First-principles data

r²SCAN gives barium copper sulfide (BaCu2S2) (space group C2/m, monoclinic) an enthalpy of formation of -1.11 eV atom⁻¹.

r²SCAN predicts that LaAlGeSe4 (space group Ama2, orthorhombic) has a magnetic moment of 0.00 μ_B/atom.

LDA (VWN) predicts that AlBP2 (space group P-4m2) has a computed energy gap of 0.53 eV.

r²SCAN gives hafnium nickel antimonide (Hf3Ni3Sb4) (space group I-43d, cubic) a crystallographic density Dx of 10.76 g cm⁻³ and an E_coh per atom of 4.93 eV atom⁻¹.

PBEsol gives beta-Sn (space group I4_1/amd, tetragonal) (+4.5% biaxial strain in the (001) plane) a V/N of 28.6 Å3/atom. Experimentally, unstrained Sn (I41/amd) has a volume of 27.05 Å³/atom (diffraction).

PBE+U gives copper lanthanum aluminum oxide (Cu3LaAl2O6) (space group C2/m, monoclinic) a V/N of 12.7 Å3/atom.

PBEsol gives ScYN2 (space group R3m) an elastic stiffness constant C33 of 217.4 GPa, an elastic stiffness constant C44 of 25.11 GPa, a Hill-averaged Poisson ratio of 0.383, a longitudinal sound velocity vl (polycrystalline) of 6.458 km/s, an aggregate shear-wave velocity VS of 2.817 km/s and an elastic Debye temperature θD of 375.8 K.

r²SCAN predicts that Ni2TiIn intermetallic (space group Fm-3m, cubic) has an enthalpy of formation of -0.37 eV atom⁻¹. Experimentally, it has a formation enthalpy of -114 kJ/mol, or -0.2954 eV/atom (298 K, direct reaction calorimetry).